Formula; Symmetry; Case; Functional; Result; measured
NaPt7Zn4; I4/mmm; -; DFT-r2SCAN; "modulus of elasticity in shear 65 GPa; Young's modulus of elasticity 175 GPa"; -
Ga₄TeSeS₂; P3m1, No. 156; -; r2SCAN+rVV10; hole effective mass (harmonic mean over directions) 0.274 m0; -
CeOF₂; P6₃/mmc, No. 194; -; r2SCAN+rVV10; volume per atom 12 Å^3/atom; -
rock-salt VC; Fm-3m; -; SCAN; ΔE_f -0.5 eV per atom; formation enthalpy = -101.7 kJ/mol (NaCl type, 298 K)
Ba₃GeN₃H; R3m, No. 160; -; DFT-HSE06; volume per atom 21 Å^3/atom; -
Zr₂Mo₂CN; I4̄m2, No. 119; -; DFT-PBEsol; "elastic constant C33 198.8 GPa; elastic constant C44 81.27 GPa; free-carrier plasma energy averaged over all directions 3.082 eV; c-axis Drude plasma frequency 2.496 eV; (ρλ)_avg over directions 13.14 10⁻¹⁶ Ω m²; ab-plane ρ × λ 11.28 10⁻¹⁶ Ω m²"; -
Sc₂PI₂; P3̄m1, No. 164; -; DFT (LDA); volume per atom 25 Å^3/atom; -
FeCl2; R-3m; sheet, 2 layers; rev-vdW-DF2; cleaving energy 0.2 J m-2; -
Sc2InHf2N5; R-3m; +1% uniaxial strain along [11-20]; DFT-PBE; "strain energy per atom 1.199 meV/atom; uniaxial stress (+ tensile, − compressive) 3.046 GPa"; -
rhombohedral LaFeO₃; -; -; WC; largest local spin magnetic moment μ_spin 3.524 Bohr magnetons; LaFeO3 (orthorhombic perovskite, Pnma): ordered moment = 3.9 μB (for Fe)
body-centered cubic K; -; -; DFT (LDA); "mean density of states in a window of roughly ±0.2 eV centred on E_F 0.663 states/eV per atom; average v_F 8.673 10⁵ m/s; free-carrier plasma energy averaged over all directions 4.702 eV; (ρλ)_avg over directions 19.14 10⁻¹⁶ Ω m²"; plasma energy = 3.9 eV
CaCu2S2; P-3m1; -; r2SCAN+rVV10; "density 4.55 g/cm^3; decomposition energy (negative if stable) 16 meV/atom; cohesion energy 4.44 eV per atom"; -